Computed values

| compound | space group | case | theory | mean atomic volume [Å3/atom] | measured |
|---|---|---|---|---|---|
| Zn5Se2Te3 | R3m, #160 | - | Stillinger-Weber (force field) | 26.1 | - |
| BaN (barium nitride) | C2/m, #12 | - | rev-vdW-DF2 | 29.5 | - |
| Cd4HgO5 (cadmium mercury oxide) | C2/m, #12 | ε_biax = +3.6% in the (001) plane | SevenNet-0 (machine-learned potential) | 14.4 | - |
| Ba11Bi9O30 | P-1 | - | r2SCAN | 16.8 | - |
| Y2IrCo3 | R-3m | - | r2SCAN+rVV10 | 16.0 | - |
| LiMg6B2 (lithium magnesium boride) | P3m1, #156 | - | PBEsol | 17.4 | - |
| MoPt2Si3 (molybdenum platinum silicide) | Pmc21, #26 | - | r2SCAN | 14.7 | volume 14.57 Å³/atom (293 K, diffraction) |
| CsRb5Au2Br4 (cesium rubidium gold bromide) | C2/m, #12 | ε_biax = -1% in the (001) plane | r2SCAN+D4 | 42.0 | - |